Measured properties

compound	unit cell volume (measured) [Å³]
Cs2SiF6 (Fm-3m, 36 atoms per cell, single crystal, 200 K, single-crystal X-ray diffraction)	696
VSe (P63/mmc, Z = 2, powder)	69
Ga2Te5 (tetragonal, I4/m, Z = 2)	429
TlBr (CsCl type, Pm-3m, Z = 1)	64
Na4Al3Si3ClO12 (P-43n, Z = 2, 293 K, diffraction)	700
Cs (bcc, Im-3m, 2 atoms per cell)	223
PbTiO3 (tetragonal, P4mm, 5 atoms per cell, 298 K)	63
Ce2In8Co (P4/mmm, 11 atoms per cell, diffraction)	264
MoNiP8 (P-31c, 20 atoms per cell)	294
YbMn2Ge2 (CeAl2Ga2 type, I4/mmm, 10 atoms per cell)	180
Al(VS2)4 (F-43m, Z = 4, X-ray powder diffraction)	900
AlPt3 (GaPt3 type, P4/mbm, Z = 4, powder XRD with LaB6 standard)	233
CuGaSe2 (chalcopyrite, I-42d, Z = 4)	345
Ti3O5 (C2/c, 32 atoms per cell, 300 K, diffraction)	342
PrPtMg (P-62m, Z = 3, X-ray diffraction)	202
AlP (F-43m, 8 atoms per cell)	163
LaBPt2 (P6222, Z = 3, diffraction)	209
TlBiP2Se6 (P21/c, Z = 4, 293 K, diffraction)	1050
C7H7BrO2 (P21, Z = 2, 100 K, diffraction)	361
AlCr2 (tetragonal, I4/mmm, Z = 2)	78
EuTe (Fm-3m, 8 atoms per cell)	287
CaTiO3 (Pnma, Z = 4, 298 K, diffraction)	224
Ag2HgSI2 (Cmc21, 24 atoms per cell, diffraction)	734
C10H8AgN3O2 (P2/c, 48 atoms per cell, 220 K, diffraction)	497
CuCr2Se4 (spinel, Fd-3m, Z = 8)	1110
LuSe (NaCl type, Fm-3m, Z = 4, 298 K)	173
SrMoO3 (cubic perovskite, Pm-3m, Z = 1)	63
Sn4P3 (R-3m, hexagonal axes, 21 atoms per cell, single crystal, 295 K, single-crystal X-ray diffraction)	483
SnSO4 (Pnma, 24 atoms per cell, diffraction)	333
CaO2 (Pna21, 12 atoms per cell, synchrotron powder X-ray diffraction)	151
H5C3SN3O4 (P-1, 32 atoms per cell, 288 K, diffraction)	335
NaCl (Fm-3m, Z = 4, powder X-ray diffraction)	178